We ran DFT (r2SCAN) on C12A7 electride (Ca6Al7O16) and found that its average linear thermal expansion coefficient at 1000 K is 7.5 ppm/K and its average linear thermal expansion coefficient at 1300 K is 7.6 ppm/K. When a V_Tb center in rhombohedral LiTbSe2 [R-3m] (under the most favorable growth conditions for the defect) is calculated with r²SCAN with HSE06 band edges (remark: further charges may be stable), the defect formation energy at the valence band maximum (q = +1) is 1.63 eV, the defect formation energy at the valence band maximum (q = 0) is 2.68 eV, the defect formation energy at the valence band maximum (q = -1) is 3.07 eV, the defect formation energy at the valence band maximum (q = -2) is 3.77 eV and the defect formation energy at the valence band maximum (q = -3) is 4.49 eV. We ran PET-OMat-S (machine-learned potential) on orthorhombic W5Ru3 [Cmmm] and found that its bulk modulus B is 286 GPa. We ran DFT (r2SCAN) on V3CrC [C2/m] and found that its plasma energy ħω_p is 1.98 eV, its Fermi velocity vF (rms) is 2.27 ×10⁵ m/s, its ρ0 × λ is 30.9 ×10⁻¹⁶ Ω m², its minimum plasma frequency is 1.74 eV, its highest plasma frequency ωp in any direction is 2.27 eV and its ρλ product along the best axis is 25.3 ×10⁻¹⁶ Ω m². We ran hybrid DFT (HSE06) on CrIrO4 [P2/c] and found that its max abs(m) in Cr atomic spheres is 2.29 Bohr magnetons, its max abs(m) in Ir atomic spheres is 0.67 Bohr magnetons and its max abs(m) in O atomic spheres is 0.21 Bohr magnetons. We ran DFT (r2SCAN) on orthorhombic Ni3RhGe2 [Pmc2_1] and found that its Ni 3d contribution to N(EF) in states per eV per Ni atom is 0.33, its Rh 4d contribution to N(EF) in states per eV per Rh atom is 0.43, its Ge 4s contribution to N(EF) in states per eV per Ge atom is 0.027 and its Ge 4p contribution to N(EF) in states per eV per Ge atom is 0.15. When Ca3C3Se [P-6m2] is calculated with DFT (r2SCAN) (remark: signs depend on the cell's orientation), the d22 (SHG) is -6.45 pm/V. When a Ni_As center in alpha-As2Te3 (4i site at (0.29, 0, 0.86)) is calculated with r²SCAN+rVV10 with HSE06 band edges, the unpaired electron number in the q = +1 state is 0.00, the unpaired electron number in the q = 0 state is 1 and the unpaired electron number in the q = -1 state is 2. When tetragonal Ba2Pd4SnSb3 [P-4m2] is calculated with DFT (r2SCAN), the formation enthalpy is -0.85 eV atom⁻¹. When tetragonal Pb2ZrTiO6 [P4mm] is calculated with DFT (r2SCAN), the Ps is 91.7 μC/cm², the ferroelectric switching barrier (upper bound) is 49.5 meV/atom, the upper bound on the polar well depth is 49.5 meV/atom, the upper limit on the intrinsic ferroelectric switching field Esw is 9.7 MV/cm and the energy difference ΔE (non-polar reference minus polar structure) is 49.5 meV/atom. Measurements on PbZr0.5Ti0.5O3 (alloy) find a spontaneous polarisation of 35.7 μC/cm² (MOD film on platinum, annealed at 700 C). We ran DFT (r2SCAN) on crystalline CrRu on amorphous Al2O3 with 7 O/nm² between them (remark: a learned potential made the glass; this method failed its lab check) and found that its gate electrode EWF is 5.181 eV. When tetragonal CoRu3Ir12 [P4/mmm] is calculated with DFT (r2SCAN), the Co 3d contribution to N(EF) in states per eV per Co atom is 0.83, the Ru 4d contribution to N(EF) in states per eV per Ru atom is 1.01 and the Ir 5d contribution to N(EF) in states per eV per Ir atom is 0.69. We ran r²SCAN+U on rhombohedral CrVF6 [R-3] and found that its ab-plane hole mass is 25 m_0 and its effective hole mass along the crystallographic c axis is 11 m_0. We ran DFT (r2SCAN) on SrY4In5 [P4/mmm] and found that its elastic tensor component C11 is 59.9 GPa, its elastic tensor component C12 is 50.3 GPa, its elastic tensor component C13 is 45.7 GPa, its elastic tensor component C33 is 67.5 GPa, its elastic tensor component C44 is 42.4 GPa and its elastic tensor component C66 is 44.4 GPa. We ran r²SCAN+rVV10 on triclinic C8H6N2O5W [P-1] and found that its volume is 11.7 A^3/atom. In experiments on it, the volume is 12.31 Å³/atom (153 K, diffraction). We ran DFT (r2SCAN) on the (110) surface of Mg5In2 [Ibam] (ending in Mg over In) and found that its directionally averaged tensile surface stress is 1.1 N/m. When monoclinic Y2CoCu [P2_1/m] is calculated with DFT (r2SCAN), the largest sphere-integrated spin magnetic moment is 1.39 Bohr magnetons. We ran DFT (r2SCAN) on hexagonal Ni2HfAl [P6_3/mmc] and found that its Ni 3d electron count per atom (filled states) is 8.8, its band center ε_3d − EF of occupied Ni states is -2.14 eV, its Hf 5d electron count per atom (filled states) is 3.1, its band center ε_5d − EF of occupied Hf states is -2.52 eV, its Al 3p electron count per atom (filled states) is 2.5 and its band center ε_3p − EF of occupied Al states is -3.09 eV. When orthorhombic BaAg2SnTe4 [I222] is calculated with optB88-vdW, the bulk modulus B is 26 GPa. When hexagonal Ti6ZnSn [P-6m2] is calculated with DFT (r2SCAN), the unscreened free-carrier plasma energy ħω_p is 1.70 eV, the minimum unscreened plasma energy over polarizations is 1.50 eV, the lowest plasmon excitation energy is 15.86 eV, the localized surface plasmon resonance quality factor −ε1/ε2 at 633 nm is 0.05, the solar-weighted absorptance of an optically thick sample is 41 % and the light transmittance τv of a 10 nm layer is 23 %. We ran the RPA on formation and cohesion (on r²SCAN's orbitals) on rhombohedral Y2AsS [R-3m] (remark: from grey As) and found that its RPA energy of formation ΔEf is -2.03 eV atom⁻¹. We ran MS0 on a neutral V_Pt center (next to 7 Ag and 5 Pt) in monoclinic Pt5Ag6 [Cm] (periodic cell with 33 atoms) and found that its D(E) averaged from about 0.4 eV below to about 0.4 eV above EF is 0.587 states/eV per atom. We ran r²SCAN+rVV10 on orthorhombic Sr2Bi4Sb [Fmmm] and found that its electronic density of states N(EF) with SO coupling is 0.49 per eV per atom. We ran DFT-PBEsol on trigonal PdCuSn2 [P-3m1] and found that its D(E) averaged from about 0.4 eV below to about 0.4 eV above EF is 0.338 states/eV per atom. When Mg5Ag [P4/mmm] is calculated with DFT (r2SCAN), the resistivity × MFP, worst axis is 11.1 ×10⁻¹⁶ Ω m². When a (001)-oriented surface of low cristobalite (SiO2) (O termination above Si, from the bulk band edges) is calculated with DFT (r2SCAN), the E_vac − E_CBM is 3.85 eV. In the lab, SiO2 (amorphous) shows a surface electron affinity of 0.9 eV (298 K). When MgTi2 [Cmcm] is calculated with DFT (r2SCAN), the Mg-site Vzz is 0.90 ×10²¹ V/m², the electric field gradient asymmetry η at the magnesium nucleus is 0.74, the magnitude of the Mg quadrupole coupling constant is 4.35 MHz and the Mg NQR frequency ν_NQR (highest line) is 1.20 MHz. When monoclinic CsCrP2Se5S2 [C2] is calculated with r²SCAN+rVV10, the largest sphere-integrated spin magnetic moment is 2.78 Bohr magnetons. We ran r²SCAN with HSE06 band edges on a Sc_Zr center in c-Zr3N4 and found that its trap level Et − Ev (0/−) is 0.01 eV and its trap depth Ec − Et (0/−) is 1.56 eV. We ran DFT-PBEsol on monoclinic Cs2Cd2SnTe4 [C2/m] (-3% strain applied along the [100] axis) and found that its volume is 36.2 A^3/atom. We ran r²SCAN with spin–orbit coupling on holes in Sr2InSbO6 [P21/c] and found that its Seebeck coefficient at 900 K and a carrier concentration of 1e+18 cm⁻³ is 816 μV/K, its Seebeck coefficient at 900 K and a carrier concentration of 1e+19 cm⁻³ is 618 μV/K, its Seebeck coefficient at 900 K and a carrier concentration of 1e+20 cm⁻³ is 420 μV/K and its Seebeck coefficient at 900 K and a carrier concentration of 1e+21 cm⁻³ is 224 μV/K. When YBO3 [Cmcm] is calculated with DFT (r2SCAN), the electron density-of-states effective mass is 4.1 m_0, the conduction band effective density of states Nc at 300 K is 2.1e+20 cm⁻³, the E_CB2 − E_CB1 is 0.10 eV, the hole effective mass is 2.4 m_0, the hole DOS mass mdh is 5.7 m_0 and the valence band effective density of states Nv at 300 K is 3.4e+20 cm⁻³.